HfTiGe$_{2}$O$_{8}$ (space group #44), +1.5% biaxial strain in the (001) plane
functional: DFT-PBEsol
theoretical band gap: 1.54 eV

LaLu$_{3}$S$_{4}$F$_{4}$ (space group #44)
functional: vdW-DF-cx
theoretical band gap: 2.01 eV

Cs$_{2}$SrMnBr$_{6}$ (space group #164)
functional: r2SCAN+rVV10
theoretical band gap: 2.96 eV

MgZnGeSiP4 (space group I-4)
functional: DSH
theoretical band gap: 2.20 eV

CsDyBeTe$_{3}$ (space group #63)
functional: DFT-HSE06
remark: 4f levels left out
theoretical band gap: 1.94 eV

Ca$_{3}$PbTi$_{4}$O$_{12}$ (space group #6)
functional: DFT-HSE06
theoretical band gap: 3.02 eV

1T-hafnium diselenide, -3.6% biaxial strain in the (0001) plane
functional: HSE06+D3(BJ)
theoretical band gap: 0.52 eV
expt.: unstrained HfSe2 (P-3m1): band gap 1.1 eV

PbCl4 (space group I-42m), at 4.5 GPa
functional: sX-LDA
theoretical band gap: 2.11 eV

AgNaSn$_{2}$F$_{6}$ (space group #146)
functional: DFT-HSE06
theoretical band gap: 4.22 eV

SnPbTe$_{2}$ (space group #123), 1 + 1 superlattice
functional: DFT-HSE06
theoretical band gap: 0.32 eV

NaYGe$_{2}$O$_{6}$ (space group #15)
functional: DFT-HSE06
theoretical band gap: 5.43 eV

Ba4SiBr4 (space group C2/m)
functional: DFT-HSE06
theoretical band gap: 0.95 eV

C$_{50}$H$_{56}$F$_{4}$N$_{4}$O$_{2}$ (space group #2)
functional: HSE06+D3(BJ)
remark: doubtful: the cell isn't fully relaxed
theoretical band gap: 0.79 eV

Hf2IrCu (space group Fm-3m)
functional: sX-LDA
theoretical band gap: 0.00 eV

Ca$_{2}$YAg (space group #99)
functional: DFT-r2SCAN
theoretical band gap: 0.00 eV

CdSnAsSb (space group I212121)
functional: TM
theoretical band gap: 0.00 eV

La$_{2}$CoF$_{8}$ (space group #12)
functional: DFT-HSE06
theoretical band gap: 5.02 eV

tantalum tetrachloride (space group #12)
functional: HSEsol
theoretical band gap: 2.19 eV

Mg$_{2}$ZrSO$_{3}$ (space group #8)
functional: DFT-HSE06
theoretical band gap: 2.94 eV

CdSbAsO$_{6}$ (space group #163)
functional: DFT-HSE06
theoretical band gap: 3.75 eV

Gd$_{4}$BiSbC$_{4}$ (space group #123)
functional: HISS
theoretical band gap: 0.00 eV

LiPdCu$_{6}$ (space group #129), 2 + 2 superlattice
functional: optB88-vdW
theoretical band gap: 0.00 eV

Zn$_{3}$BeS$_{4}$ (space group #121)
functional: DFT-HSE06
theoretical band gap: 4.00 eV

BeZnCdTe$_{3}$ (space group #9)
functional: SCAN+rVV10
theoretical band gap: 1.88 eV